DFT results

Task: estimate the r²SCAN result for Ag5Al in Pmmn, No. 59.
Answer: first-neighbor distance r(Ag–Ag) 2.82 Å and dNN(Ag–Al) 2.86 Å

Q: What does r²SCAN+rVV10 give for BaCuSb2 in P4/nmm, No. 129?
A: The CIELAB lightness L* is 64, the CIE a* is 21, the CIELAB b* (+ yellow, − blue) is 2 and the colour coordinate C* (CIELAB) is 21.

Q: What does MACE-MPA-0 (machine-learned potential) give for AuMnSb in P4/nmm (remark: not the ground state)?
A: The mean atomic volume is 22.5 Å^3/atom.
As measured, AuMnSb (F-43m) has a volume of 21.58 Å³/atom (diffraction).

Task: estimate the GGA-PBEsol result for the (001) surface of BaMgS2 in Pmmn (9.4 Å film).
Answer: surface ionization potential 4.44 eV

Q: What does HSE06 + spin-orbit coupling give for holes in AuAlSe2 in P42/m?
A: The S (900 K, doping 1e+18 cm⁻³) is 661 μV/K, the S (900 K, doping 1e+19 cm⁻³) is 463 μV/K, the S (900 K, doping 1e+20 cm⁻³) is 269 μV/K and the S (900 K, doping 1e+21 cm⁻³) is 103 μV/K.

Q: What does r²SCAN shifted to the HSE06 gap give for ZnGe(SO4)3 in R3c, No. 161?
A: The long-wavelength refractive index is 1.63, the ε_inf is 2.66, the index of refraction at 589 nm is 1.64, the zero-frequency electronic birefringence Δn(0) is 0.001, the refractive-index anisotropy at 589 nm is 0.000 and the Abbe number Vd is 67.

Q: What does r²SCAN give for neutral V_Pu in Pu2O2S in P-3m1, No. 164 (30-atom supercell, elemental reference states) (remark: doubtful: it includes the strain energy of another functional's geometry)?
A: The ΔEf is 4.55 eV.

Task: estimate the r²SCAN+rVV10 result for GeTeSe in C2/m, No. 12.
Answer: heat of formation -0.11 eV/atom